compound; space group; case; theory; remark; result; experimental value
MgTiRhGa; F-43m, No. 216; at a temperature of 600 K; DFT-r2SCAN; -; "phonon frequency below which 50% of the heat is carried 88 cm⁻¹; phonon frequency below which 90% of the heat is carried 152 cm⁻¹"; -
trigonal BeF2(10-10) on a monoclinic HfO2(10-1) substrate; -; -; r2SCAN+rVV10; -; shortest interfacial contact distance 1.57 Å; -
A15 Zr3Au; Pm-3n, No. 223; -; r2SCAN+rVV10; -; ΔEf -0.38 eV atom⁻¹; -
ordered BeSe0.5S0.5; I-42d, No. 122; nitrogen-for-selenium substitution (NSe); DFT-HSE06; -; "(0/-) CTL above the VBM 0.14 eV; (0/-) CTL below the CBM 3.56 eV"; -
TaMo2Te2Se4; P3m1, No. 156; -; r2SCAN+rVV10; -; "absolute local spin moment on Ta including SOC 0.00 Bohr magnetons; net spin moment with SOC 0.00 μB per formula unit"; -
UC10O2N2H10Cl4; P-1, No. 2; -; r2SCAN+rVV10 shifted to the HSE06 gap; -; "static refractive index n(0) 1.83; electronic dielectric constant 3.36; real part of the complex refractive index at 589 nm 1.89; Δn (long-wavelength limit) 0.297; Δn(589 nm) 0.347; Abbe number 18"; -
V3NbCo2; P4/mmm, No. 123; -; DFT (LDA); -; magnetization M 0.00 μB/atom; -
RbAu(SeO4)2; C2/m; -; DFT-HSE06; -; calculated energy gap 3.19 eV; -
AlGa3P2Bi2; C2, No. 5; -; PET-MAD-S 1.6 (machine-learned potential); -; average volume per atom 25.4 Å^3/atom; -
SnI2O6F2; P2_1, No. 4; two-dimensional structure, layer number N = 1; HSE06+D3; -; calculated energy gap 5.06 eV; bulk SnI2O6F2 (P21): band gap 4.08 eV
MgLa2CBi; P4/mmm; -; AM05; doubtful; N(E) within ~0.4 eV of EF 0.508 states/eV per atom; -
Ca2IrIn3; P63/mmc; -; DFT-r2SCAN; metallic, and in good metals electrons carry most of the heat; "Pugh's ductility index (B/G) 1.67; speed of sound (longitudinal) 4.20 km s⁻¹; shear-wave speed cs 2.42 km s⁻¹; average sound velocity 2.69 km s⁻¹; Debye temperature TD 281 K; minimal lattice thermal conductivity (k_min) 0.62 W m-1 K-1"; -
GeAs2Te4; R-3m, No. 166; gold-for-arsenic substitution (AuAs), 1 of 8 replaced; r2SCAN+rVV10; -; calculated energy gap between occupied and unoccupied states 0.000 eV; -
Na2CaGeCl6; R3; at 2 GPa; HSE06+BSE; -; "Eb^exc of the direct-exciton ground state 0.805 eV; lowest optically allowed excitonic transition energy 4.287 eV; refractive index n at 589 nm with electron-hole interaction 2.036"; -
BeC2; P42/mnm; -; TASK; -; calculated energy gap 2.04 eV; -
ZrS2; P6_3mc, No. 186; -; r2SCAN+rVV10; -; "C11 141 GPa; C12 29.1 GPa; C13 9.4 GPa; C33 34.1 GPa; C44 6.5 GPa"; -